DFT results

Calculations on Ca<sub>13</sub>Y<sub>6</sub>F<sub>43</sub> [R3] with r2SCAN shifted to the HSE06 gap yield a long-wavelength refractive index of 1.59, a high-frequency dielectric constant ε<sub>∞</sub> of 2.53, a real part of the complex refractive index at 589 nm of 1.68, a long-wavelength birefringence of 0.041, a 589 nm birefringence of 0.078 and a photon energy hν at the 1 per micron onset of direct absorption of 2.42 eV. With r²SCAN, we obtain for Cr2Co5Ni [I4/mmm] an electronic density of states near the Fermi level (within about 0.4 eV) of 1.285 states/eV per atom and a near-E<sub>F</sub> spin polarization of 11.83 %. With r²SCAN, we obtain for Sr<sub>3</sub>Ga<sub>2</sub>TaO<sub>9</sub> [P-3m1] a shear modulus of 90.4 GPa, a Young's modulus of elasticity of 231 GPa, a ν of 0.28, a density ρ of 6.61 g/cc, a bulk modulus of 173 GPa and a universal elastic anisotropy index of 0.00. Calculations on La<sub>2</sub>HgO<sub>4</sub> [C2/m] with r²SCAN yield a V/N of 17.7 Å3/atom. With r2SCAN+U, we obtain for ScMo<sub>2</sub>O<sub>6</sub> [P2<sub>1</sub>] a magnetic moment of 0.00 μB per atom. Calculations on RbTcBr<sub>5</sub> [C2/c] with r2SCAN+rVV10 shifted to the HSE06 gap yield a refractive index n<sub>b</sub> at 589 nm of 2.53, a n(589 nm) for E ⊥ bc of 2.74 and a c-axis refractive index at 589 nm of 2.94. Calculations on RhCu<sub>4</sub>Al<sub>3</sub> [P3m1] with OFR2 yield a calculated VBM–CBM gap of 0.00 eV. With r2SCAN+U, we obtain for Ca2Fe7O11 [C2/m] a magnetic moment of 0.00 μB per atom. With r²SCAN, we obtain for Ir5Ag [P4/mmm] a density ρ of 20.01 g/cc, an average nearest-neighbor distance of 2.686 Å, an a-axis lattice constant of 2.732 Å, a cell length c of 11.89 Å and an average of the 12 shortest interatomic distances from the Ag site of 2.844 Å. Calculations on CsCuIF [P3m1] with r2SCAN+rVV10 shifted to the HSE06 gap yield a real part of the refractive index at 589 nm with the electric field perpendicular to c of 2.06 and a c-axis refractive index at 589 nm of 1.78. Calculations on Ba<sub>3</sub>Ca<sub>2</sub>(PO<sub>4</sub>)<sub>3</sub>F [P6<sub>3</sub>/m] with r²SCAN yield a m<sub>h</sub> (∥ ab) of 45 m_0 and a m<sub>h</sub>* (∥ c) of 3.0 m_0. With PET-MAD-S 1.6 (machine-learned potential), we obtain for BaPdSn2 [Cmcm] a V/N of 28.2 Å3/atom. With r2SCAN+rVV10, we obtain for CdBeTe2 [Pmc21] (at 300 K) a median mean free path of heat carriers of 110 nm, a thermal-conductivity-weighted median phonon group velocity of 1.8 km/s and a median phonon lifetime (heat-carrying modes) of 62 ps. With r2SCAN + spin-orbit coupling, we obtain for Ca2CrN3 [P-1] (remark: The undoped crystal's own electrons and holes change the coefficient by 10 μV/K or more up to 10¹⁹ per cm³ at 900 K, and the second set's often at heavier doping and lower temperature too. Those values, of which some even have their sign reversed, hang on the gap, and on giving electrons and holes the same relaxation time. r2SCAN usually makes a gap too narrow. HSE06 gives these bands a gap of 2.04 eV) a thermopower S (undoped, T = 600 K) of -377 uV/K and a thermopower S (undoped, T = 900 K) of -317 uV/K. Calculations on a neutral Rh vacancy (5-fold site) in YRh2As2 [P4/nmm] (30-atom cell) with HSE06 yield an electronic density of states near the Fermi level (within about 0.4 eV) of 0.381 states/eV per atom. Calculations on a HfSi<sub>2</sub>O<sub>6</sub>(0 1 0) slab [C2/c] with r²SCAN (remark: perhaps lowered by a distortion) yield a surface energy per unit area of 1.55 J m⁻². With r²SCAN, we obtain for Ni<sub>2</sub>Te<sub>3</sub>O<sub>8</sub> [C2/c] a magnetic moment of 0.00 μB per atom. Calculations on Mg<sub>2</sub>In<sub>4</sub>AlZnSn<sub>4</sub> [I222] (biaxially strained by -1.5% in the (010) plane) with HSE06 yield a calculated VBM–CBM gap of 0.00 eV. Calculations on Rb<sub>2</sub>CeNpS<sub>4</sub> [P2/m] with r2SCAN+rVV10 yield a magnetic moment of 0.00 μB per atom. Calculations on a manganese-on-gallium substitution in β-sodium gallate (at the chemical potential limit most favorable to the defect) with r2SCAN with HSE06 band edges yield a formation energy E<sub>f</sub> of the defect with charge +2 for a Fermi level at the top of the valence band of -2.44 eV and a formation energy E<sub>f</sub> of the defect with charge -1 for a Fermi level at the top of the valence band of 4.95 eV. With r²SCAN, we obtain for the (100) surface of orthorhombic SrSnO3 [Pnma] (ending in O over SrSnO, from the bulk band edges) a surface ionisation energy of 6.84 eV. Measurements on SrSnO3 (Pnma) find a surface ionisation energy of 7.923 eV (film, 11 nm, in situ UPS). With HSE06, we obtain for AgAsBr<sub>4</sub> [C2/c] a calculated VBM–CBM gap of 2.73 eV. With r2SCAN+rVV10, we obtain for an ordered Mg<sub>0.2</sub>Cd<sub>0.8</sub>Te(1110) slab [I-4m2] (outermost layer MgCd<sub>4</sub>Te<sub>5</sub>, subsurface MgCd<sub>4</sub>Te<sub>5</sub>) an outward displacement of the outermost Te atoms relative to the slab centre of 0.21 Å, an outward displacement of the outermost Cd atoms relative to the slab centre of -0.60 Å and an outward displacement of the outermost Mg atoms relative to the slab centre of -0.56 Å. Calculations on rock-salt lanthanum nitride with r2SCANh yield a calculated VBM–CBM gap of 0.78 eV.